We ran r2SCAN+rVV10 on trigonal Fr3ICl2 (P-3m1) and found that its cell volume per atom is 48.7 Å3/atom. We ran r2SCAN meta-GGA on cubic silver(I) molybdate (Ag2MoO4) (Fd-3m) and found that its cell volume per atom is 14.4 Å3/atom. As measured, it has a volume of 14.45 Å³/atom (298 K, diffraction). When PbFe2Cl6 (C2/c) is calculated with r2SCAN+U+rVV10, the cell volume per atom is 26.3 Å3/atom. When trigonal Li2TeF6 (P-31m) is calculated with r2SCAN meta-GGA, the cell volume per atom is 11.4 Å3/atom. When trigonal In2CaCs3Br9 (P-3m1) is calculated with r2SCAN+rVV10, the cell volume per atom is 36.1 Å3/atom. We ran r2SCAN meta-GGA on triclinic K2Se2O5 (P1) and found that its cell volume per atom is 20.7 Å3/atom. We ran r2SCAN-L on trigonal Ti2S (P-3m1) and found that its cell volume per atom is 16.2 Å3/atom. Experiment gives Ti2S (Pnnm) a volume of 14.72 Å³/atom (diffraction). When Sr2Au2Bi (Cmmm) is calculated with HSE06 hybrid DFT, the cell volume per atom is 28.7 Å3/atom. When tetragonal In3SbSe2 (I4/mmm) is calculated with DFT-LDA, the cell volume per atom is 24.9 Å3/atom. When cubic TiGaAcBaO6 (F-43m) is calculated with r2SCANh, the cell volume per atom is 12.4 Å3/atom. We ran r2SCAN meta-GGA on rhombohedral Ru3ZrRa4O12 (R-3m) and found that its cell volume per atom is 14.7 Å3/atom. We ran DFT (PBEsol) on orthorhombic platinum silicide (+2% axial strain in the [001] direction) and found that its cell volume per atom is 15.0 Å3/atom. As measured, unstrained PtSi (Pnma) has a volume of 14.79 Å³/atom (diffraction). We ran r2SCAN meta-GGA on rhombohedral GaInB5Sb7 (R3m) and found that its cell volume per atom is 22.1 Å3/atom. When orthorhombic PtZr2Si (Amm2) is calculated with r2SCAN meta-GGA, the cell volume per atom is 18.8 Å3/atom. When TiNbSnN (P-6m2) is calculated with r2SCAN meta-GGA, the cell volume per atom is 15.0 Å3/atom. We ran r2SCAN meta-GGA on NdScSi (I4/mmm) and found that its cell volume per atom is 24.5 Å3/atom. When V2CrPtN (P4/mmm) is calculated with r2SCAN meta-GGA, the cell volume per atom is 12.2 Å3/atom. We ran DFT-LDA on monoclinic AlInTe2 (C2/m) and found that its cell volume per atom is 34.6 Å3/atom. When Ca2PdZn6 (P-3m1) is calculated with r2SCAN meta-GGA, the cell volume per atom is 18.1 Å3/atom. We ran PET-MAD-S 1.6 (machine-learned potential) on rhombohedral Ga3Ra2BaSi3H3 (R3) and found that its cell volume per atom is 22.2 Å3/atom. When francisite (BiCu3O8Se2Cl) is calculated with r2SCAN+rVV10, the cell volume per atom is 14.5 Å3/atom. Experiment gives it a volume of 14.73 Å³/atom (diffraction). When hexagonal Ba6PtGeBi (P-6) is calculated with r2SCAN meta-GGA, the cell volume per atom is 39.5 Å3/atom. When monoclinic FeCo3Ca2Sr2O12 (Pm) is calculated with r2SCAN+U, the cell volume per atom is 11.1 Å3/atom. When InAl5P6 (C222) is calculated with r2SCAN+SOC, the cell volume per atom is 21.3 Å3/atom. We ran HSEsol on Ti2CuPd5 (I4/mmm) (-2.4% biaxial strain in the (001) plane) and found that its cell volume per atom is 13.8 Å3/atom. We ran PET-OMAD-S (machine-learned potential) on hexagonal SnMo2C (P-6m2) and found that its cell volume per atom is 14.2 Å3/atom. When trigonal tin ditelluride (SnTe2) (P-3m1) is calculated with r2SCAN+rVV10, the cell volume per atom is 32.3 Å3/atom. When δ-manganese orthogermanate is calculated with HSE06 hybrid DFT (remark: not the ground state), the cell volume per atom is 10.3 Å3/atom. When Ta3Fe (Pm-3n) is calculated with HISS, the cell volume per atom is 15.8 Å3/atom. When Ba2SbBr (R-3m) is calculated with r2SCAN+rVV10, the cell volume per atom is 41.6 Å3/atom. We ran PET-OMat-S (machine-learned potential) on orthorhombic Al10Pt2WMoNb2 (Fmm2) (under 10 GPa) and found that its cell volume per atom is 14.7 Å3/atom. We ran DFT-LDA on alpha-lead monoxide and found that its cell volume per atom is 18.9 Å3/atom. In experiments on it, the volume is 19.84 Å³/atom (diffraction).